| Crystal | Space group | System | Method | Remark | top zone-centre optical mode [cm⁻¹] | observed |
|---|---|---|---|---|---|---|
| GaSb3Se4Te2 | #160 | +0.8% biaxial strain in the (0001) plane | r2SCAN+rVV10 | without LO-TO splitting | 201 | - |
| Pd4S | #114 | +2% uniaxial strain along [110], other dimensions held | SevenNet-l3i5 (machine-learned potential) | without LO-TO splitting | 257 | - |
| NaMnZr2F11 | C2/m | - | r2SCAN+U | has imaginary modes; without LO-TO splitting | 620 | - |
| K2NaLiSe2 | #115 | - | PBEsol | without LO-TO splitting | 287 | - |
| Cd4Zn2Se5Te | #156 | at 1.5 GPa | PET-OMat-S (machine-learned potential) | without LO-TO splitting | 215 | - |
| ScI3 | #148 | - | rVV10 | without LO-TO splitting | 242 | - |
| calcite-type NaNO3 | - | - | r2SCAN | without LO-TO splitting | 1409 | NaNO3 (R-3c): highest zone-centre phonon = 1384 cm⁻¹ (powder, film, micro-Raman) |
| CsScS2 | #194 | -1.5% uniaxial strain along [1-100] | r2SCAN | without LO-TO splitting | 367 | - |
| TiMo2Se6 | #156 | -1% biaxial strain in the (0001) plane | r2SCAN+D3(BJ) | without LO-TO splitting | 354 | - |
| chalcopyrite AgInS2 | - | -1% uniaxial strain along [100] | SevenNet-0 (machine-learned potential) | without LO-TO splitting | 293 | - |
| NaLiBe2As2 | #164 | - | PET-OMAD-S+D3(BJ) (machine-learned potential) | without LO-TO splitting | 611 | - |
| Rb2PoI6 | #87 | - | r2SCAN | without LO-TO splitting | 136 | - |
| IrAgCu3 | #8 | - | r2SCAN | without LO-TO splitting | 244 | - |
| MnInCrO4 | #74 | - | r2SCAN+U | without LO-TO splitting | 632 | - |
| Hg4SeTe3 | #160 | - | PBEsol | without LO-TO splitting | 159 | - |
| MgAl2HfO6 | #146 | - | MACE-MPA-0 (machine-learned potential) | without LO-TO splitting | 691 | - |
| Cd2NH | #166 | - | PET-OMAD-S (machine-learned potential) | without LO-TO splitting | 714 | - |
| RbSc2Cl7 | #65 | -1.5% biaxial strain in the (001) plane | PBEsol | without LO-TO splitting | 319 | - |
| AlWO4 | #14 | - | r2SCAN+U | without LO-TO splitting | 885 | - |
| AgB3O5 | Pna21 | - | r2SCAN | without LO-TO splitting | 1488 | - |
| Cs2NaHgF6 | #225 | - | r2SCAN | has imaginary modes; without LO-TO splitting | 417 | - |
| HfZr2Rh | #123 | - | PBEsol | without LO-TO splitting | 199 | - |
| TaCoIr | #194 | - | HSE06 | without LO-TO splitting | 246 | - |
| TiCo2P2 | #139 | - | PBEsol | without LO-TO splitting | 542 | - |
| Sc4InAl2N7 | #160 | - | r2SCAN | without LO-TO splitting | 731 | - |
| MoO3 | Pc | - | r2SCAN+rVV10 | without LO-TO splitting | 1018 | MoO3 (alpha, orthorhombic layered, Pnma): highest zone-centre phonon = 992 cm⁻¹ (300 K, micro-Raman) |
| CdAs2 | I4122 | -0.75% uniaxial strain along [110] | HSE06 | without LO-TO splitting | 266 | - |
| SnGe5Si2 | #156 | - | PBEsol | without LO-TO splitting | 456 | - |
| LaZn2Al2 | P4/mmm | on the lattice of SrZn2Al2 | r2SCAN | without LO-TO splitting | 283 | - |
| YRh2PtB | #123 | - | r2SCAN | without LO-TO splitting | 570 | - |
| Ba2RuZnO6 | #225 | - | PBEsol | not the ground state; without LO-TO splitting | 717 | - |
| CdHfO3 | R-3 | +1.6% biaxial strain in the (10-10) plane | r2SCAN | without LO-TO splitting | 645 | - |